formula & method & cell volume V [Å³] \\
\hline
K (bcc, Im-3m, 2 atoms per cell, 298 K) & experiment & 152.3 \\
Ni2MnIn (cubic L2_1 austenite, Fm-3m, Z = 4, powder, 300 K, XRD) & experiment & 223.5 \\
KNd2CuS4 (Cmcm, 32 atoms per cell, 153 K, X-ray diffraction) & experiment & 776.7 \\
C4H10O3NCl (P21, Z = 2, 150 K, diffraction) & experiment & 389 \\